Calculated properties

tetragonal aluminum sulfide (Al2S3)
functional: r²SCAN
heat capacity at 50 K and constant volume: 12.0 J/(mol K)
heat capacity at 100 K and constant volume: 45.0 J/(mol K)
heat capacity at 200 K and constant volume: 89.0 J/(mol K)
heat capacity at 298 K and constant volume: 106.0 J/(mol K)
heat capacity at 600 K and constant volume: 119.5 J/(mol K)
heat capacity at 1000 K and constant volume: 123.0 J/(mol K)
observed: Al2S3 (P61): heat capacity 105.1 J/(mol K) (298.15 K, evaluated compilation)